Computed values

Sr2MnZnO2Se2 (Cm) by DFT (r2SCAN) => net magnetic moment μ 0.00 μ_B/atom
NbMo$_2$SiC$_4$ (P3m1, No. 156) by DFT-PBEsol => bulk modulus 220 GPa
CaCuRuGe2 (I-4m2) by DFT-PBEsol => lowest ω$_{opt}$(Γ) (< 0 if imaginary) 120.3 cm^-1, ab-plane electron-phonon resistivity at 300 K 28.61 uOhm cm, c-axis electron-phonon resistivity at 300 K 39.97 uOhm cm, total EPC strength λ 0.398, electronic mean free path at T = 300 K 4.695 nm
Ba$_3$Sn$_2$ (P4$_3$2$_1$2, No. 96), holes by HSE06 + spin-orbit coupling => Seebeck coefficient (1e+18 cm⁻³ doping, 300 K) 635 μV K⁻¹, Seebeck coefficient (1e+19 cm⁻³ doping, 300 K) 437 μV K⁻¹, Seebeck coefficient (1e+20 cm⁻³ doping, 300 K) 246 μV K⁻¹, Seebeck coefficient (1e+21 cm⁻³ doping, 300 K) 75 μV K⁻¹
Mg3CdSn2Se6 (P4mm) by rev-vdW-DF2 => density of states within about 0.4 eV of the Fermi energy 0.142 states/eV per atom
Mn$_2$Ga$_3$(01$\bar{1}$1) surface (P$\bar{3}$m1, No. 164) by DFT (r2SCAN) => electron work function 4.13 eV
chalcopyrite silver aluminum diselenide by hybrid DFT (HSE06) => volume 24.7 Å³ per atom [observed: volume 23.83 Å³/atom (diffraction)]
SrVO$_2$(SeO$_3$)F (Pbca, No. 61), substitutional sulfur on the fluorine site (S$_\text{F}$), optimal growth conditions for forming the defect by r2SCAN with HSE06 band edges (remark: further charges may be stable) => formation energy with the Fermi level at midgap 5.68 eV
cesium nitrite (P3$_1$21, No. 152), substitutional sodium on the cesium site (Na$_\text{Cs}$), Δμ from equilibrium with the host's decomposition products by r2SCAN with HSE06 band edges => formation energy with the Fermi level at midgap 1.05 eV
Ba$_2$In$_3$Bi$_2$(100) surface (C2/m, No. 12), 11.5 Å thin film by DFT-PBEsol => density of states within about 0.2 eV of the Fermi energy 0.573 states/eV per atom
cubic spinel cadmium indate, uniaxially strained by -1% along [001] by PET-OMat-S (machine-learned potential) => elastic strain energy 0.390 meV per atom, σ (uniaxial, tension positive) -0.827 GPa
FePdSbO$_6$ (P$\bar{3}$1c, No. 163), T/K = 300 by r2SCAN+U => κ$_L$,a 14 W/mK, LTC along the b-axis 14 W/mK, κ$_{ph}$ ∥ c 10 W/mK
orthorhombic lanthanum yttrium oxide, element: La by r2SCAN, harmonic => r2SCAN wavenumber of the lowest Γ-point optical phonon (negative when imaginary) 64 cm^-1, maximum Γ-point phonon frequency ω$_{max}$ (r²SCAN, no non-analytic term correction) 608 cm^-1, ω$_{min}$ at cell-doubling q-points (r2SCAN, negative if imaginary) -15 cm^-1, most negative vibrational frequency with the r2SCAN meta-GGA (0 if all frequencies are real) -15 cm^-1, highest lattice vibrational frequency from the r2SCAN meta-GGA 612 cm^-1
Na$_4$CoTeO$_6$ (P2/c, No. 13) by r2SCAN+U => E$_{hull}$ 0.0 meV per atom, theoretical density 4.48 g/cm^3, formation energy E$_f$ calculated with spin–orbit coupling (SOC) -1.706 eV/atom
rock-salt TaC (Fm-3m) by DFT (LDA) (remark: without LO-TO splitting) => maximum zone-center phonon frequency (no LO-TO splitting) 574 cm^-1
PbPTe$_3$ (R$\bar{3}$, No. 148) by HSE06+D3 => volume 31.2 Å³ per atom
Zr3Ti5Re (P1), (201) surface by DFT (r2SCAN) => surface energy σ 2.01 J/m^2
CuInSiS4 (I-4), Cu vacancy by r2SCAN with HSE06 band edges (remark: further charges may be stable) => E$_{ZPL}$ (electron capture, initial charge 0) 2.29 eV, E$_{rel}$ (e⁻ capture at q = 0) 0.21 eV, mean phonon energy E$_{ph}$ for capture of an electron by the 0 charge state 37 meV, lower bound on the HR factor for electron capture at charge 0 5.8, classical electron capture barrier for charge state 0 5.11 eV, photoluminescence peak energy for radiative recombination of a conduction-band electron with the defect in charge state 0 2.07 eV
Ag$_5$RhBr$_{12}$ (C2/m, No. 12) by r2SCAN+rVV10 => Bader partial charge averaged over Ag sites 0.63 e, Bader partial charge averaged over Rh sites 0.74 e, Bader partial charge averaged over Br sites -0.32 e
Na$_2$Sc$_2$As$_2$O (I4/mmm, No. 139) by DFT (r2SCAN) => calculated energy band gap 0.00 eV
Ni3Sn4 (R-3m) by DFT (r2SCAN) => pressure derivative of the highest mode frequency 4.7 cm-1/GPa, Grüneisen parameter γ$_i$ of the highest-wavenumber mode 2.21, minimum mode Grüneisen parameter for frequencies at or above 50 cm-1 1.9, K$_0$ 111 GPa
RuPd$_3$ (Pm$\bar{3}$m, No. 221) by DFT (LDA) (remark: without LO-TO splitting) => maximum zone-center phonon frequency (no LO-TO splitting) 233 cm^-1
Pd$_2$RhO$_4$ (C2/m, No. 12) by DFT (r2SCAN) => ρ × λ (worst axis) 95.3 ×10⁻¹⁶ Ω m², spin polarisation of the current -93 %
InGa$_4$P$_2$As$_3$ (Imm2, No. 44) by SCAN => volume 22.7 Å³ per atom